Computed values

Formula & Space group & Case & experimental value & Method & Direction-averaged CLTE at 300 K [10⁻⁶/K] & Mean Gruneisen parameter ⟨γ⟩ (300 K) & Constant-pressure heat capacity (Cp) at 300 K [J/(mol K)] & Standard entropy at 298.15 K [J/(mol K)] \\
\hline
Li (metallic lithium) & Im$\bar{3}$m, cubic & - & linear thermal expansion coefficient 46 10⁻⁶/K (298 K), Grüneisen parameter 0.81, heat capacity 24.8 J/(mol K) (bcc, 298 K), standard entropy 28.4 J/(mol K) (298 K) & PET-OMAD-S (machine-learned potential) & 39.07 & 0.833 & 23.41 & 28.14 \\
rock-salt cadmium monoxide (CdO) & - & - & linear thermal expansion coefficient 14.33 10⁻⁶/K (305 to 1005 K), heat capacity 43.7 J/(mol K) (300 K), standard entropy 54.8 J/(mol K) (298.15 K, evaluated compilation) & PBEsol & 12.77 & 1.966 & 45.72 & 57.04 \\
NiRu$_2$Al$_3$ & P$\bar{3}$m1, trigonal & - & - & PET-OMAD-S (machine-learned potential) & 8.762 & 1.750 & 133.32 & 141.84 \\
V$_3$W & Fm$\bar{3}$m, cubic & - & - & PBEsol & 6.788 & 1.605 & 96.20 & 115.44 \\
cubic lithium iodide (LiI) & - & - & linear thermal expansion coefficient 59.3 10⁻⁶/K (298 K), Grüneisen parameter 2.19 (NaCl structure, from thermal data), heat capacity 51.04 J/(mol K) (298 K), standard entropy 85.7 J/(mol K) (298 K) & PBEsol & 46.43 & 2.047 & 51.90 & 82.88 \\
BN & F-43m & - & linear thermal expansion coefficient 4.8 10⁻⁶/K (cubic, below 500 C), heat capacity 15.97 J/(mol K) (cubic (zincblende), 300 K); BN (α, hexagonal, P63/mmc): standard entropy 15 J/(mol K) & PBEsol & 1.624 & 0.825 & 16.208 & 6.616 \\
rock-salt CaO & Fm-3m & - & linear thermal expansion coefficient 13.12 10⁻⁶/K (298 to 1273 K), Grüneisen parameter 1.27, heat capacity 42.24 J/(mol K), standard entropy 38.1 J/(mol K) (lime, 298.15 K) & PBEsol & 11.82 & 1.599 & 42.88 & 40.20 \\
carobbiite (potassium fluoride) (KF) & - & - & linear thermal expansion coefficient 30 10⁻⁶/K, Grüneisen parameter 1.45 (298.15 K, thermodynamic), heat capacity 49.04 J/(mol K) (298 K), standard entropy 66.57 J/(mol K) (298 K) & PET-OMAD-S (machine-learned potential) & 38.18 & 1.713 & 50.18 & 68.26 \\
cubic zinc(II) sulfide (ZnS) & - & - & linear thermal expansion coefficient 6.2 10⁻⁶/K (zincblende, 300 K), Grüneisen parameter -0.14 (zincblende, low-temperature limit, from thermal expansion), heat capacity 10.8 cal/(mol K) (sphalerite, 298 K), standard entropy 57.7 J/(mol K) (298 K, more stable of two crystalline forms) & LDA & 5.695 & 0.750 & 44.76 & 57.12 \\
rock-salt lithium fluoride (LiF) & - & 10 GPa & LiF (Fm-3m) at ambient pressure: linear thermal expansion coefficient 34 10⁻⁶/K (from volume expansion, one third of beta), heat capacity 40.4 J/(mol K) (283 K), standard entropy 35.66 J/(mol K) (single crystal, 298.15 K, low-temperature calorimetry); LiF (rock salt, Fm-3m) at ambient pressure: Grüneisen parameter 1.6 (single crystal, 300 K, from expansion, bulk modulus and heat capacity) & PBEsol & 18.08 & 1.447 & 38.26 & 28.58 \\
CsCl-type ScRu & - & - & - & PBEsol & 8.961 & 1.688 & 48.56 & 63.58 \\
Mg$_3$Sb$_2$ (trimagnesium diantimonide) & C2/m, monoclinic & - & Mg3Sb2 (P-3m1): linear thermal expansion coefficient 22.3 10⁻⁶/K (polycrystal, 300 to 773 K, dilatometry), heat capacity 120 J/(mol K) (290 to 373 K), standard entropy 136.7 J/(mol K) (298 K) & PBEsol & 16.93 & 1.511 & 121.05 & 189.20 \\
rock-salt RbCl & Fm-3m & - & linear thermal expansion coefficient 36 10⁻⁶/K (NaCl type), Grüneisen parameter 1.45 (300 K), heat capacity 52.3 J/(mol K) (298.15 K), standard entropy 94.6 J/(mol K) (298.15 K) & PET-OMAD-S (machine-learned potential) & 37.38 & 1.563 & 51.60 & 95.86 \\
NaCl-type strontium monoxide (SrO) & - & - & linear thermal expansion coefficient 13.53 10⁻⁶/K (cubic, 298 to 1273 K), Grüneisen parameter 1.743 (rock salt, 298 K, thermodynamic, from expansion, bulk modulus and heat capacity), heat capacity 45 J/(mol K) (298 K), standard entropy 54.4 J/(mol K) (298.15 K, evaluated compilation) & PBEsol & 12.82 & 1.642 & 45.74 & 54.66 \\
TaW$_7$ & Im$\bar{3}$m, cubic & - & - & PET-OMAD-S (machine-learned potential) & 5.132 & 1.733 & 191.92 & 271.20 \\
ferroelectric lithium metaniobate (LiNbO3) & - & - & linear thermal expansion coefficient 11.1 10⁻⁶/K (polycrystal, 293 K), heat capacity 94.5 J/(mol K) (300 K), standard entropy 85.4 J/(mol K) (hexagonal, 298 K) & PBEsol & 12.13 & 1.382 & 96.70 & 87.65 \\